InAl2P3 (P3m1, trigonal), +1% biaxial strain in the (0001) plane by LDA (VWN) => calculated smallest direct gap 1.661 eV
ordered InSe2.5S0.5 (P1, triclinic), +1% uniaxial strain along [001] by LDA => calculated smallest direct gap 0.446 eV
open-framework Si (Si24) (Cmcm) by LDA => calculated smallest direct gap 0.493 eV; vs experiment: smallest direct gap = 1.39 eV (powder, optical absorption edge)
Mg2Cd6S5Se3 (P3m1, trigonal) by r2SCANh => calculated smallest direct gap 1.955 eV
Se (C2/c, monoclinic) by r2SCAN-L => calculated smallest direct gap 1.077 eV; vs experiment: Se (P3221): smallest direct gap = 1.95 eV (at an unstated temperature)
LaYO3 (Imma, orthorhombic) by r²SCAN => calculated smallest direct gap 4.345 eV
ordered Mg0.5Zn0.5O (P-4m2, tetragonal) by r2SCAN+D3(BJ) => calculated smallest direct gap 2.518 eV; vs experiment: Mg0.5Zn0.5O (alloy, P63mc): band gap = 4.5 eV (film)
ordered Sn0.5Ge0.25Si0.25 (C2, monoclinic), +2.4% uniaxial strain along [100], other dimensions held by HSE06 (remark: doubtful) => calculated smallest direct gap 0.380 eV
ScInAlN3 (P3m1, trigonal), +2.4% uniaxial strain along [0001] by PBEsol => calculated smallest direct gap 0.883 eV
CuZnAs (P63mc) by HSE06 (remark: doubtful) => calculated smallest direct gap 0.304 eV
TiGeO4 (I-4m2, tetragonal), -2.4% biaxial strain in the (110) plane by HISS => calculated smallest direct gap 5.152 eV, energy relative to the unstrained cell 12.20 meV/atom, mean in-plane stress, positive in tension -7.704 GPa
Li6YLuAs4 (C2/m, monoclinic), +3% biaxial strain in the (100) plane, other dimensions held by rVV10 => calculated smallest direct gap 0.179 eV
MgInAlO4 (R3m, rhombohedral), -1% uniaxial strain along [0001] by TASK => calculated smallest direct gap 4.655 eV
ScTlGeCl6, (11-20) film, about 10 Å thick (on the ordered crystal's own axes) by N12-SX => calculated smallest direct gap 4.206 eV
PtP2 (Pa-3), on the lattice of PtAs2 by HISS+SOC => calculated smallest direct gap 1.933 eV
PbGe2Si5 (Pmm2, orthorhombic), +1.2% uniaxial strain along [001] by Hartree-Fock => calculated smallest direct gap 5.735 eV
åkermanite (Ca2MgSi2O7) by HSE06 => calculated smallest direct gap 6.763 eV, median energy of the optical transitions 13.26 eV
MgCd4S2Se3 (R3m, rhombohedral), on the lattice of MgZn4S2Se3 by DD-r2SCANH => calculated smallest direct gap 2.472 eV
PbSnTe2 (Amm2) by HSE06 => calculated smallest direct gap 1.076 eV
NaBaTiBiO6 (F-43m, cubic) by HSE06 (remark: doubtful: two programs disagree under PBEsol) => calculated smallest direct gap 2.367 eV
K2Sn4SeS7 (P1) by HSE06 => calculated smallest direct gap 2.886 eV
ZrSn2S4Se2 (C2/m, monoclinic) by HSEsol => calculated smallest direct gap 1.290 eV
MgCd2WO6 (R3, rhombohedral), +3% shear strain between [0001] and [11-20] by HSE06 => calculated smallest direct gap 4.064 eV
C5FeO5 (C2/c, monoclinic), at 6 GPa by r2SCAN+D3(BJ) => calculated smallest direct gap 3.700 eV
ordered AlAs0.5Sb0.5 (Pmn21, orthorhombic), at 3 GPa by AK13 => calculated smallest direct gap 1.757 eV
ScAl2N3 (I-4m2, tetragonal), at 10 GPa by HSE06 => calculated smallest direct gap 3.644 eV
C4HClN2S2 (P21/c, monoclinic), at 1 GPa by LAK => calculated smallest direct gap 1.728 eV
HRhS2 (Pmn21), -0.8% biaxial strain in the (010) plane by HSE06+D3 => calculated smallest direct gap 1.735 eV, energy relative to the unstrained cell 0.886 meV/atom, mean in-plane stress, positive in tension -1.618 GPa
LaAsO3 (R3m) by LDA => calculated smallest direct gap 4.019 eV
SrPbCd2O2S2 (P3m1) by r2SCAN+rVV10 => calculated smallest direct gap 2.289 eV
Li5BiO5 (C2/m, monoclinic) by r²SCAN => calculated smallest direct gap 2.486 eV
In2HfO5 (Cmcm), (001) surface, 16.1 Å film by HSE06 => calculated smallest direct gap 3.628 eV